crystal & symmetry & method & result & lab value \\
\hline
AgAsP$_2$Se$_6$ & R-3 & r²SCAN+rVV10 & shear modulus of elasticity 10.0 GPa; Young's modulus E 26.7 GPa; lateral contraction ratio ν 0.33; mass density 4.90 g/cm^3; bulk modulus −V(∂P/∂V) 22.0 GPa; universal elastic anisotropy index 4.6 & - \\
rocksalt CdO & - & r²SCAN+rVV10 & shear modulus of elasticity 55 GPa; Young's modulus E 148 GPa & - \\
Rh$_2$Zr$_3$Hf & P4mm & r2SCAN & shear modulus of elasticity 55.9 GPa; Young's modulus E 149 GPa; lateral contraction ratio ν 0.33; mass density 9.54 g/cm^3; bulk modulus −V(∂P/∂V) 144 GPa; universal elastic anisotropy index 0.13 & - \\
Ni$_5$HfSc$_4$ & P4/mmm & r2SCAN & shear modulus of elasticity 51.2 GPa; Young's modulus E 135 GPa; lateral contraction ratio ν 0.32; mass density 6.90 g/cm^3; bulk modulus −V(∂P/∂V) 123 GPa; universal elastic anisotropy index 0.00 & - \\
ZrTeS & R3m & r²SCAN+rVV10 & shear modulus of elasticity 15.8 GPa; Young's modulus E 40.4 GPa; lateral contraction ratio ν 0.28; mass density 5.05 g/cm^3; bulk modulus −V(∂P/∂V) 25.2 GPa; universal elastic anisotropy index 5.8 & - \\
Zn$_5$Ag$_{12}$Sr$_2$ & R-3m & r2SCAN & shear modulus of elasticity 22.3 GPa; Young's modulus E 61.0 GPa; lateral contraction ratio ν 0.37; mass density 8.26 g/cm^3; bulk modulus −V(∂P/∂V) 78.5 GPa; universal elastic anisotropy index 0.34 & - \\
In$_3$CuLa$_4$ & P4/mmm & r2SCAN & shear modulus of elasticity 20.7 GPa; Young's modulus E 54.5 GPa; lateral contraction ratio ν 0.32; mass density 6.86 g/cm^3; bulk modulus −V(∂P/∂V) 49.7 GPa & - \\
Sc$_3$Y & Imm2 & r2SCAN & shear modulus of elasticity 32.8 GPa; Young's modulus E 81.1 GPa; lateral contraction ratio ν 0.24; mass density 3.43 g/cm^3; bulk modulus −V(∂P/∂V) 51.1 GPa; universal elastic anisotropy index 0.13 & - \\
Hf3PtAu2Zn3 & P-62m & r2SCAN & shear modulus of elasticity 50.7 GPa; Young's modulus E 137 GPa; lateral contraction ratio ν 0.35; mass density 13.8 g/cm^3; bulk modulus −V(∂P/∂V) 152 GPa; universal elastic anisotropy index 1.7 & - \\
CuSrSb & P6$_3$/mmc & r2SCAN & shear modulus of elasticity 38 GPa; Young's modulus E 92 GPa & shear modulus 35 GPa (polycrystal, 99% dense, 295 K, sing-around ultrasonics), Young's modulus 85 GPa (polycrystal, 99% dense, 295 K, sing-around ultrasonics) \\
BaCa2ZnSe4 & Cmcm & r²SCAN+rVV10 & shear modulus of elasticity 25.9 GPa; Young's modulus E 65.9 GPa; lateral contraction ratio ν 0.27; mass density 4.61 g/cm^3; bulk modulus −V(∂P/∂V) 48.2 GPa; universal elastic anisotropy index 0.65 & - \\
CaFe6As4 & P-6m2 & r2SCAN & shear modulus of elasticity 55.3 GPa; Young's modulus E 135 GPa; lateral contraction ratio ν 0.22; mass density 6.72 g/cm^3; bulk modulus −V(∂P/∂V) 81.6 GPa; universal elastic anisotropy index 0.06 & - \\
Cl$_2$O$_5$F$_2$ & P2$_1$2$_1$2$_1$ & r²SCAN+rVV10 & shear modulus of elasticity 3 GPa; Young's modulus E 7 GPa & - \\
MoAlO$_3$ & P2$_1$/m & r²SCAN+U & shear modulus of elasticity 62.3 GPa; Young's modulus E 160 GPa; lateral contraction ratio ν 0.29; mass density 4.76 g/cm^3; bulk modulus −V(∂P/∂V) 114 GPa; universal elastic anisotropy index 1.2 & - \\
AuNb & Cmme & r2SCAN & shear modulus of elasticity 30.8 GPa; Young's modulus E 87.2 GPa; lateral contraction ratio ν 0.41; mass density 13.6 g/cm^3; bulk modulus −V(∂P/∂V) 166 GPa; universal elastic anisotropy index 2.2 & - \\
SrCa3Ag & Cm & r2SCAN & shear modulus of elasticity 8.4 GPa; Young's modulus E 22.2 GPa; lateral contraction ratio ν 0.32; mass density 2.74 g/cm^3; bulk modulus −V(∂P/∂V) 19.9 GPa; universal elastic anisotropy index 1.2 & - \\
C$_{24}$H$_{28}$N$_2$O$_6$ & P-1 & r²SCAN+rVV10 & shear modulus of elasticity 5.5 GPa; Young's modulus E 14.5 GPa; lateral contraction ratio ν 0.32; mass density 1.41 g/cm^3; bulk modulus −V(∂P/∂V) 12.0 GPa; universal elastic anisotropy index 3.6 & - \\
RhV$_4$ & C2/m & r2SCAN & shear modulus of elasticity 85.3 GPa; Young's modulus E 227 GPa; lateral contraction ratio ν 0.33; mass density 7.70 g/cm^3; bulk modulus −V(∂P/∂V) 221 GPa; universal elastic anisotropy index 0.16 & - \\
MnCo$_4$Se$_8$ & F-43m & r2SCAN & shear modulus of elasticity 30.2 GPa; Young's modulus E 78.8 GPa; lateral contraction ratio ν 0.30; mass density 6.07 g/cm^3; bulk modulus −V(∂P/∂V) 67.3 GPa; universal elastic anisotropy index 0.22 & - \\
NiY$_2$BaO$_5$ & Immm & r²SCAN+U & shear modulus of elasticity 76.3 GPa; Young's modulus E 195 GPa; lateral contraction ratio ν 0.27; mass density 6.11 g/cm^3; bulk modulus −V(∂P/∂V) 144 GPa; universal elastic anisotropy index 0.63 & - \\
Cu$_4$YLa & Immm & r2SCAN & shear modulus of elasticity 19.2 GPa; Young's modulus E 53.3 GPa; lateral contraction ratio ν 0.39; mass density 6.88 g/cm^3; bulk modulus −V(∂P/∂V) 76.6 GPa; universal elastic anisotropy index 0.32 & - \\
Ti$_3$C$_2$ & P-3m1 & r2SCAN & shear modulus of elasticity 52 GPa; Young's modulus E 141 GPa & - \\
BaI2·2H2O & C2/c & r2SCAN & shear modulus of elasticity 10.9 GPa; Young's modulus E 28.5 GPa; lateral contraction ratio ν 0.30; mass density 4.18 g/cm^3; bulk modulus −V(∂P/∂V) 23.7 GPa; universal elastic anisotropy index 0.88 & density 4.205 g/cm³ \\
UFeSr$_2$O$_6$ & P2$_1$/c & r²SCAN+U & shear modulus of elasticity 46 GPa; Young's modulus E 123 GPa & - \\